{"compound": "Cu2ZnGaTe4", "space_group": "I-42m", "system": "(101) surface, ending in half a plane of Zn over Te", "method": "r2SCAN+rVV10", "average surface energy [J m-2]": 0.61, "tensile surface stress averaged over both faces and all in-plane directions [N/m]": 0.3}
{"compound": "In2S2Se2Zn", "space_group": "C2, no. 5", "method": "r2SCAN+rVV10", "phonon free energy Fph(50 K) [meV/atom]": 31, "phonon free energy Fph(100 K) [meV/atom]": 26, "phonon free energy Fph(200 K) [meV/atom]": 5, "phonon free energy Fph(298 K) [meV/atom]": -27, "phonon free energy Fph(600 K) [meV/atom]": -167, "phonon free energy Fph(1000 K) [meV/atom]": -411}
{"compound": "AlNb3Ti2", "space_group": "P-3m1, no. 164", "system": "(10-12)-oriented surface", "method": "DFT-r2SCAN", "surface energy γ [J m-2]": 2.3}
{"compound": "RbTaO3", "space_group": "Pm-3m", "method": "r2SCAN0", "calculated direct gap Eg,dir [eV]": 4.912}
{"compound": "Co2Ga3Ni", "space_group": "P-3m1, no. 164", "method": "DFT-r2SCAN", "bare plasma frequency ωpl [eV]": 4.21, "vF,rms [×10⁵ m/s]": 5.49, "ρλ [×10⁻¹⁶ Ω m²]": 16.0, "lowest plasma frequency ωp [eV]": 3.87, "maximum Drude plasma frequency [eV]": 4.37, "resistivity × MFP along the best axis [×10⁻¹⁶ Ω m²]": 14.8}
{"compound": "LiZn2GaSe4", "space_group": "I-42m", "method": "a hybrid's calculation of manganese's light (HSE06 ΔSCF on r2SCAN+U's structure, scaled to measurement)", "Mn²⁺ photoluminescence (PL) energy [eV]": 2.101}
{"compound": "Ga5P4Sb", "space_group": "Cm", "system": "neutral Ga interstitial, 30-atom cell, from the pure elements", "method": "LAK", "remark": "doubtful: it includes the strain energy of another functional's geometry", "defect formation energy [eV]": 4.4}
{"compound": "MoPtTa2", "space_group": "P4/mmm, no. 123", "method": "MACE-MPA-0 (machine-learned potential)", "ΔHf [eV/atom]": -0.4}
{"compound": "CaMg2Sb2", "space_group": "P-3m1, no. 164", "system": "holes", "method": "r2SCAN with spin–orbit coupling", "remark": "The undoped crystal's own electrons and holes change the coefficient by 10 μV/K or more up to 10¹⁸ per cm³ at 900 K, and the second set's often at heavier doping and lower temperature too. Those values hang on the gap, and on giving electrons and holes the same relaxation time. r2SCAN usually makes a gap too narrow. HSE06 gives these bands a gap of 1.14 eV", "Seebeck coefficient S at T = 600 K and doping concentration 1e+18 cm⁻³ [μV/K]": 483, "Seebeck coefficient S at T = 600 K and doping concentration 1e+19 cm⁻³ [μV/K]": 292, "Seebeck coefficient S at T = 600 K and doping concentration 1e+20 cm⁻³ [μV/K]": 140, "Seebeck coefficient S at T = 600 K and doping concentration 1e+21 cm⁻³ [μV/K]": 49}
{"compound": "Cu2MgY", "space_group": "Amm2, no. 38", "method": "DFT-r2SCAN", "density of electronic states at εF [per eV per atom]": 0.65}
{"compound": "GeSe(100)/WSe2(0001) interface", "method": "r2SCAN+rVV10 with HSE06 band edges", "valence band offset (GeSe relative to WSe2) [eV]": 0.30, "conduction band offset (GeSe relative to WSe2) [eV]": 0.21}
{"compound": "Ge3Ir4Pb", "space_group": "Pm, no. 6", "method": "DFT-r2SCAN", "average nearest-neighbor distance around Ge (CN = 6) [Å]": 2.567, "average nearest-neighbor distance around Pb (CN = 6) [Å]": 2.745}
{"compound": "CsKSe4TaTl", "space_group": "I222, no. 23", "method": "TPSS", "remark": "doubtful", "orientationally averaged effective hole mass (harmonic average) [m_0]": 1.212}
{"compound": "AlGe6Y2", "space_group": "C2/m, no. 12", "method": "DFT-r2SCAN", "calculated band gap Eg [eV]": 0.0}
{"compound": "matlockite-type strontium fluorochloride", "space_group": "P4/nmm, no. 129", "system": "substitutional Tb on the Sr site", "method": "DD-RSH-CAM", "remark": "further charges may be stable; 4f levels left out", "ε(+1/0) − Ev [eV]": 7.96, "Ec − ε(+1/0) [eV]": 1.46, "ε(0/-1) − Ev [eV]": 9.35}
{"compound": "Mn2Ta", "space_group": "P6_3/mmc, no. 194", "method": "DFT-r2SCAN", "occupation n_5d per Ta atom": 4.2, "tantalum 5d band centre (filled states only, Fermi level at zero) [eV]": -2.21, "occupation n_3d per Mn atom": 5.7, "manganese 3d band centre (filled states only, Fermi level at zero) [eV]": -2.81}